Mg3AlB8 [P6/mmm, #191]
functional: r²SCAN
a-axis lattice constant: 3.050 Å
cell length c: 13.68 Å

BaSrCaSeO6 [F-43m]
functional: HSE06
a-axis lattice constant: 8.104 Å
calculated density: 5.490 g/cm³
mean NN distance: 2.057 Å

MgInAlO4 [Cm]
functional: r²SCAN
a-axis lattice constant: 10.30 Å
unit-cell parameter b: 6.071 Å
cell length c: 5.998 Å

GaAl5P5As [P3m1, #156]
functional: HSE06
a-axis lattice constant: 3.891 Å
cell length c: 19.06 Å
calculated density: 2.886 g/cm³
mean NN distance: 2.373 Å
smallest first-neighbour distance of gallium: 2.377 Å
d_max from Ga to its first coordination shell: 2.452 Å

CsSc(SeO3)2 [Pnma, #62]
functional: PBE
a-axis lattice constant: 18.101 Å
unit-cell parameter b: 5.680 Å
cell length c: 7.193 Å
lab value: a = 17.48, b = 5.604, c = 6.992 Å (298 K, diffraction, on the paper's own axes)

CoPd4Ni2Cu [P4mm, #99], +2% biaxial strain in the (001) plane
functional: PBEsol
a-axis lattice constant: 2.725 Å
cell length c: 13.88 Å
calculated density: 10.73 g/cm³
mean NN distance: 2.583 Å
smallest first-neighbour distance of palladium: 2.574 Å
d_max from Pd to its first coordination shell: 2.725 Å

BiPS4 [Ibca, #73]
functional: r2SCAN+D3
a-axis lattice constant: 11.045 Å
unit-cell parameter b: 10.588 Å
cell length c: 19.532 Å
lab value: a = 10.601, b = 11.112, c = 19.661 Å (diffraction, on the paper's own axes)

Ag3TeSe3Br [R3m, #160], arsenic atom occupying a selenium lattice site, 1 in 12
functional: r²SCAN
a-axis lattice constant: 8.152 Å
cell length c: 11.93 Å
doped-site bond distance d_avg, averaged over the 4 nearest neighbours: 2.558 Å
ΔV_atom/V_atom: -0.446 %

VRu2 [Immm, #71], -0.8% biaxial strain in the (100) plane
functional: r²SCAN
a-axis lattice constant: 2.733 Å
unit-cell parameter b: 3.646 Å
cell length c: 8.063 Å
calculated density: 10.46 g/cm³
mean NN distance: 2.635 Å
smallest first-neighbour distance of ruthenium: 2.635 Å

UPO4Cl [Cmcm, #63]
functional: PBEsol
a-axis lattice constant: 5.212 Å
unit-cell parameter b: 11.70 Å
cell length c: 6.970 Å
lab value: a = 5.229, b = 11.709, c = 6.999 Å (single crystal, crystal structure determination, on the paper's own axes)

tetragonal SiS2, +0.75% uniaxial strain along [110]
functional: r²SCAN
a-axis lattice constant: 5.568 Å
cell length c: 8.656 Å
calculated density: 2.282 g/cm³
mean NN distance: 2.136 Å
smallest first-neighbour distance of silicon: 2.136 Å
d_max from Si to its first coordination shell: 2.136 Å
lab value: unstrained SiS2 (I-42d): a = 5.42, c = 8.718 Å (diffraction); unstrained SiS2 (Ibam): density 2020 kg/m³ (298 K)

RTP (RbTiO(PO4))
functional: B3LYP
a-axis lattice constant: 13.099 Å
unit-cell parameter b: 6.574 Å
cell length c: 10.633 Å
lab value: a = 12.995, b = 6.518, c = 10.582 Å (diffraction, on the paper's own axes)

L12 TiPt3, lead atom occupying a platinum lattice site, 1 in 24
functional: r²SCAN
a-axis lattice constant: 3.945 Å
doped-site bond distance d_avg, averaged over the 12 nearest neighbours: 2.867 Å
ΔV_atom/V_atom: 1.886 %

Cu3SbTe4 [Pmn21], Bi substituting for Sb, 1 in 4
functional: r²SCAN
a-axis lattice constant: 8.565 Å
unit-cell parameter b: 7.368 Å
cell length c: 7.106 Å
doped-site bond distance d_avg, averaged over the 4 nearest neighbours: 2.972 Å
ΔV_atom/V_atom: 0.650 %

BeCdSn2As4 [I-4], Bi substituting for Sn (site 2 of 2), 1 in 8
functional: r²SCAN
a-axis lattice constant: 5.860 Å
cell length c: 11.87 Å
doped-site bond distance d_avg, averaged over the 4 nearest neighbours: 2.776 Å
ΔV_atom/V_atom: 1.378 %

YIrAl4Si2 [P4/mmm, #123], iron atom occupying an aluminum lattice site, 1 in 16
functional: r²SCAN
a-axis lattice constant: 4.129 Å
cell length c: 8.232 Å
doped-site bond distance d_avg, averaged over the 9 nearest neighbours: 2.712 Å
ΔV_atom/V_atom: -0.668 %

GaAl2PSb2 [Imm2]
functional: PBEsol
a-axis lattice constant: 4.182 Å
unit-cell parameter b: 12.54 Å
cell length c: 5.905 Å
calculated density: 4.271 g/cm³
mean NN distance: 2.469 Å

In4N2PAs [I-4, #82], -1.5% biaxial strain in the (001) plane
functional: r²SCAN
a-axis lattice constant: 5.446 Å
cell length c: 10.96 Å
calculated density: 6.061 g/cm³
mean NN distance: 2.283 Å
smallest first-neighbour distance of indium: 2.188 Å
d_max from In to its first coordination shell: 2.192 Å

CuCd(SeO3)2 [P21/c, #14]
functional: AM05
a-axis lattice constant: 7.272 Å
unit-cell parameter b: 11.673 Å
cell length c: 7.316 Å
angle between the a and c axes: 95.68 deg

Mn2C [Pnnm], spins 90° spiral
functional: PBEsol
a-axis lattice constant: 4.330 Å
unit-cell parameter b: 4.500 Å
cell length c: 2.762 Å
calculated density: 7.522 g/cm³
mean NN distance: 1.895 Å

Zr2PdMn3Al2 [P3m1, #156], no spin
functional: r²SCAN
a-axis lattice constant: 4.291 Å
cell length c: 7.835 Å
calculated density: 6.748 g/cm³
mean NN distance: 2.456 Å

In2Ga2P3As [P-4m2]
functional: r²SCAN
a-axis lattice constant: 4.038 Å
cell length c: 11.54 Å
calculated density: 4.741 g/cm³
mean NN distance: 2.459 Å

Ta2W2S7Te [P3m1]
functional: r2SCAN+D3(BJ)
a-axis lattice constant: 3.287 Å
cell length c: 25.08 Å

NbNO2F6 [C2/m, #12], at 1.5 GPa
functional: r2SCAN+D3(BJ)
remark: doubtful
a-axis lattice constant: 8.674 Å
unit-cell parameter b: 5.844 Å
cell length c: 4.882 Å
mean NN distance: 1.671 Å
d_max from F to its first coordination shell: 1.908 Å
ΔV/V0: -6.258 %

chalcopyrite LiGaTe2
functional: PBEsol
a-axis lattice constant: 6.318 Å
cell length c: 11.77 Å
calculated density: 4.693 g/cm³
mean NN distance: 2.649 Å
lab value: a = 6.338, c = 11.701 Å (chalcopyrite, 300 K, powder XRD)

BaLaS2F [P4/nmm, #129]
functional: HSE06
a-axis lattice constant: 4.216 Å
cell length c: 14.69 Å
calculated density: 4.571 g/cm³
mean NN distance: 2.691 Å
smallest first-neighbour distance of lanthanum: 2.591 Å
d_max from La to its first coordination shell: 2.591 Å

CoNi3Cu4 [P4mm, #99]
functional: r²SCAN
a-axis lattice constant: 3.523 Å
cell length c: 7.100 Å

RhPt4Cu7 [P-3m1, #164]
functional: r²SCAN
a-axis lattice constant: 2.690 Å
cell length c: 25.27 Å

Na3Ca3InP4 [P63mc, #186], strontium atom occupying a sodium lattice site, 1 in 12
functional: r²SCAN
a-axis lattice constant: 9.381 Å
cell length c: 7.073 Å
doped-site bond distance d_avg, averaged over the 6 nearest neighbours: 3.182 Å
ΔV_atom/V_atom: 0.973 %

CrOCl [Pmmn, #59]
functional: B3LYP
remark: it relaxed far from the starting structure
a-axis lattice constant: 3.229 Å
unit-cell parameter b: 3.888 Å
cell length c: 11.710 Å
lab value: a = 3.179 Å (on the paper's own axes)

Ag2SbTe2Se [Cmc21, #36]
functional: r²SCAN
a-axis lattice constant: 12.57 Å
unit-cell parameter b: 7.268 Å
cell length c: 8.089 Å
calculated density: 6.039 g/cm³
mean NN distance: 2.647 Å
minimum distance between any two atoms: 2.555 Å

CaPtAs [Pmc21]
functional: r²SCAN
a-axis lattice constant: 4.394 Å
unit-cell parameter b: 8.671 Å
cell length c: 6.709 Å
calculated density: 8.056 g/cm³
mean NN distance: 2.626 Å
minimum distance between any two atoms: 2.390 Å